Computed values

orthorhombic Cu2GeS3 (space group #44)
functional: SCAN
remark: doubtful: it includes the strain energy of another functional's geometry
energy of formation: -0.41 eV per atom
measured: Cu2GeS3 (Cc): formation enthalpy -214 kJ/mol (by electromotive force measurements)

tetragonal La2Rh3InGe4 (space group #115)
functional: r2SCAN
shear modulus: 37.2 GPa
Young's modulus: 101 GPa
Poisson ratio: 0.36
density: 8.37 g/cm³
hydrostatic bulk modulus: 119 GPa
universal anisotropy index: 0.69